With SCAN+rVV10, we obtain for Pb2Zn2S3Te (Pm) a hole conductivity effective mass (directional harmonic mean) of 0.773 m_e. With DFT-r2SCAN, we obtain for trigonal RbK₃Na₂Sb₂ (P3m1) a hole conductivity effective mass (directional harmonic mean) of 0.765 m_e. With rVV10, we obtain for an atomically thin sheet of tetragonal Bi₂O₂BrI (P4mm) (2 layers) a hole conductivity effective mass (directional harmonic mean) of 0.501 m_e. With DFT-r2SCAN, we obtain for MgGeO3 (R3) (-1.2% biaxial strain in the (0001) plane) (remark: doubtful) a hole conductivity effective mass (directional harmonic mean) of 2.586 m_e. With DFT-r2SCAN, we obtain for tetragonal ZnAlGaSiAs₄ (I4̄) a hole conductivity effective mass (directional harmonic mean) of 0.220 m_e, a Voigt–Reuss–Hill shear modulus of 47.25 GPa, an aggregate Young's modulus Y (VRH) of 117.3 GPa, an enthalpy of mixing ΔH_mix from the I4̄2m end members ZnGa₂SiAs₄ and ZnAl₂SiAs₄ of 1.125 meV per atom, a Hill-averaged Poisson ratio of 0.241 and a polycrystalline longitudinal sound velocity of 5.491 km s⁻¹. With DFT-r2SCAN, we obtain for tetragonal HfSiO₄ (P4̄m2) (remark: doubtful) a hole conductivity effective mass (directional harmonic mean) of 3.325 m_e. With DFT (LDA), we obtain for KHCl2 (I4/mcm) (remark: doubtful) a hole conductivity effective mass (directional harmonic mean) of 1.271 m_e. With TASK, we obtain for SrSiO3 (Pm-3m) (-1.5% biaxial strain in the (001) plane) (remark: doubtful) a hole conductivity effective mass (directional harmonic mean) of 1.059 m_e. In the lab, InP (P63mc) shows a hole mass of 0.81 m_e (nanostructure, along c, magneto-photoluminescence up to 29 T). Calculations on wurtzite InP (+2.25% shear strain between [0001] and [1-100]) with vdW-DF-cx yield a hole conductivity effective mass (directional harmonic mean) of 0.126 m_e, a total energy per atom referenced to zero strain of 1.003 meV per atom and a τ of 0.549 GPa. Calculations on trigonal NaRhS₂ (P3̄m1) with TASK yield a hole conductivity effective mass (directional harmonic mean) of 1.264 m_e. Calculations on trigonal Bi₂S₃ (P31c) (+1.6% biaxial strain in the (0001) plane, other dimensions held) with DFT-r2SCAN (remark: doubtful) yield a hole conductivity effective mass (directional harmonic mean) of 1.340 m_e. Calculations on hexagonal WMoS₂Se₂ (P6̄m2) with r2SCAN+rVV10 yield a hole conductivity effective mass (directional harmonic mean) of 0.788 m_e.